| formula | unit cell volume, experimental |
|---|---|
| Li3N (P63/mmc, 8 atoms per cell, powder, 293 K) | 68.96 Å³, or 8.62 Å³ per atom |
| PbTeO3 (tetragonal, P41, 20 atoms per cell) | 334.8 Å³, or 16.74 Å³ per atom |
| CaSeO4 (I41/a, 24 atoms per cell, synchrotron X-ray powder diffraction) | 297.2 Å³, or 12.38 Å³ per atom |
| CuI (zinc blende, F-43m, Z = 4) | 222 Å³, or 27.75 Å³ per atom |
| Mg3AlPt2 (Fd-3m, 96 atoms per cell, diffraction) | 1644 Å³, or 17.12 Å³ per atom |
| NbTlB2O6 (Pna21, 40 atoms per cell, diffraction) | 547.4 Å³, or 13.69 Å³ per atom |
| Sr5B10Rh14 (Fmmm, 116 atoms per cell, diffraction) | 1594 Å³, or 13.74 Å³ per atom |
| Nb6Co16Si7 (Mg6Cu16Si7 type, Fm-3m, 116 atoms per cell) | 1418 Å³, or 12.23 Å³ per atom |
| LiBaF3 (inverse cubic perovskite, Pm-3m, Z = 1, X-ray powder diffraction) | 63.81 Å³, or 12.76 Å³ per atom |
| ZnO (NaCl type, Fm-3m, 8 atoms per cell) | 78.4 Å³, or 9.80 Å³ per atom |
| MnTa2O6 (trirutile, P42/mnm, Z = 2) | 212.1 Å³, or 11.78 Å³ per atom |
| CsCO2N5 (C2/c, 72 atoms per cell, 100 K, diffraction) | 1099 Å³, or 15.26 Å³ per atom |
| Tl2WCl6 (K2PtCl6 type, Fm-3m, 36 atoms per cell) | 961.5 Å³, or 26.71 Å³ per atom |
| ZnO (wurtzite (B4), P63mc, Z = 2, powder, 300 K, energy-dispersive synchrotron XRD) | 47.56 Å³, or 11.89 Å³ per atom |
| TbInCu2 (Fm-3m, 16 atoms per cell, diffraction) | 289.6 Å³, or 18.10 Å³ per atom |
| Na15Pb4 (I-43d, Z = 4, diffraction) | 2347 Å³, or 30.89 Å³ per atom |
| DyFeO3 (orthorhombic perovskite, Pnma, 20 atoms per cell, powder, 300 K, Pbnm setting, x-ray diffraction) | 226.4 Å³, or 11.32 Å³ per atom |
| TbVO4 (zircon, I41/amd, 24 atoms per cell) | 325.9 Å³, or 13.58 Å³ per atom |
| BaHCl (P4/nmm, 6 atoms per cell, diffraction) | 139.7 Å³, or 23.29 Å³ per atom |
| C6H4Cl4GaNSTe (P-1, Z = 2, 290 K, diffraction) | 641.9 Å³, or 17.83 Å³ per atom |
| NiTi (CsCl type (B2), Pm-3m, Z = 1) | 27.35 Å³, or 13.68 Å³ per atom |
| Fe2H3C2N3F5 (Imma, Z = 4, 296 K, diffraction) | 649 Å³, or 10.82 Å³ per atom |
| Li (γ, fcc, Fm-3m, 4 atoms per cell, cold-worked, below -201 C) | 84.49 Å³, or 21.12 Å³ per atom |
| GaAsO4 (C2221, 24 atoms per cell, powder X-ray diffraction) | 355.2 Å³, or 14.80 Å³ per atom |